Simulation summary

Formula, Symmetry, Method, Isotropically averaged linear thermal expansion coefficient (TEC) at 300 K [×10⁻⁶ K⁻¹], Heat-capacity-weighted average of the mode Grüneisen parameters at 300 K, C_p at 300 K [J/(mol K)], Absolute entropy at 298.15 K [J/(mol K)], observed
In₂AsN, P4̄m2, PET-OMAD-S (machine-learned potential), 3.638, 0.514, 89.00, 124.24, -
cubic BAs, F-43m, PET-OMAD-S (machine-learned potential), 3.939, 0.749, 34.82, 33.00, "linear thermal expansion coefficient 4.2 10⁻⁶/K (zinc blende, 300 to 773 K, powder XRD), Grüneisen parameter 0.82 (cubic), heat capacity 31.4 J/(mol K) (zincblende, 300 K), standard entropy 31.5 J/(mol K) (298 K)"
Ta₃Nb, Fm3̄m, DFT (PBEsol), 6.740, 1.743, 101.28, 159.00, -
magnesia (MgO), -, PET-OMAD-S (machine-learned potential), 10.89, 1.597, 37.90, 27.76, "linear thermal expansion coefficient 13.5 10⁻⁶/K (mean value), Grüneisen parameter 1.52 (295 K, from measured expansion), heat capacity 37.8 J/(mol K) (periclase, 300 K), standard entropy 26.94 J/(mol K) (periclase, 298 K)"
α-magnesium metal (Mg), -, DFT (PBEsol), 22.78, 1.485, 24.49, 31.57, "linear thermal expansion coefficient 25 10⁻⁶/K (hcp, 273 K, thermal expansion measurement), Grüneisen parameter 1.51 (298 K, from measured expansion, compressibility, heat capacity), heat capacity 24.79 J/(mol K) (hcp, 293 K), standard entropy 32.7 J/(mol K) (298.15 K, evaluated compilation)"
TaNbC₂, P4/mmm, DFT (PBEsol), 5.261, 1.889, 74.36, 74.52, -
carobbiite (potassium fluoride) (KF), -, PET-OMAD-S (machine-learned potential), 38.06, 1.708, 50.16, 68.22, "linear thermal expansion coefficient 31.4 10⁻⁶/K (300 K), Grüneisen parameter 1.45 (298 K, thermal expansion), heat capacity 49.113 J/(mol K) (298.15 K, from polynomial fit to data), standard entropy 66.57 J/(mol K) (298 K)"
rock-salt CsBr, Fm-3m, DFT (PBEsol), 37.73, 1.616, 52.24, 116.90, "CsBr (CsCl structure, Pm-3m): Grüneisen parameter 2 (high-temperature limit); CsBr (Pm-3m): linear thermal expansion coefficient 47 10⁻⁶/K (300 K), heat capacity 52.93 J/(mol K) (298 K), standard entropy 113.05 J/(mol K) (298 K)"